face-centered cubic Ag; PET-OMAD-S (machine-learned potential); K_0 112 GPa; vs experiment: bulk modulus 101 GPa
GdRuBeB3 [Cmmm]; r²SCAN; K_0 189 GPa
Ti3OS [Cmcm]; PBE; K_0 175 GPa
Ta2CSi [Pmm2]; PBEsol; K_0 210 GPa
α-MoB2; PBEsol; K_0 321 GPa; vs experiment: bulk modulus 317 GPa (powder, synchrotron XRD in a diamond anvil cell to 32.1 GPa)
GdLu5Al2C2 [P4/mmm]; r²SCAN; K_0 91 GPa
Pd13Te5 [I4/m]; r²SCAN; K_0 114 GPa
GdPt2Pb [P6_3/mmc]; r²SCAN; K_0 120 GPa
In3Ga3Al2P8 [P3m1]; PET-OMat-S (machine-learned potential); K_0 69 GPa
Pt2Al [C2/m]; PBE; K_0 203 GPa
Co2TiSi [Fm-3m]; r²SCAN; K_0 218 GPa
SrLa4Ti4O15 [P3c1]; r²SCAN; K_0 154 GPa
Na2Sc2Sb2O [I4/mmm]; r2SCAN+rVV10; K_0 67 GPa
TiMoC [I-4m2]; PBEsol; K_0 212 GPa
CdAg [Pm-3m]; PBE; K_0 76 GPa
NiAgCu2 [I4/mmm]; PBEsol; K_0 166 GPa
ZrRuNiSi2 [I-4m2]; SevenNet-0 (machine-learned potential); K_0 171 GPa
TiNi2Be [Fm-3m]; r²SCAN; K_0 184 GPa
HfNb2CN2 [P-3m1]; r²SCAN; K_0 278 GPa
GeC [R-3m], +2.4% uniaxial deformation along [0001]; PBEsol; K_0 146 GPa
HfGeSi4N8 [R3m]; LDA; K_0 267 GPa
beta-AgI [P6_3mc]; PBEsol; K_0 34 GPa; vs experiment: bulk modulus 24 GPa (B4, 295 K)
Li2Zr3Ge3 [P6_3/mcm], spin-paired calculation; r²SCAN; K_0 89 GPa
SrCo2BeSi [I4mm]; r²SCAN; K_0 73 GPa
B2 IrAl [Pm-3m]; PBEsol; K_0 250 GPa
Hg4TeS3 [P-43m]; PBE; K_0 46 GPa
rock-salt LiCl [Fm-3m]; PBE; K_0 32 GPa; vs experiment: bulk modulus 29.9 GPa (ultrasonic)
AlTaO4 [I4_1md]; r²SCAN; K_0 238 GPa
Gd2ScH3S3 [P-6m2]; r²SCAN; K_0 97 GPa
WNbGeSi3 [P4mm]; r²SCAN; K_0 196 GPa
SrZnAsF [P4/nmm]; PBEsol; K_0 60 GPa
CdHgTe2 [P-4m2]; PBEsol; K_0 41 GPa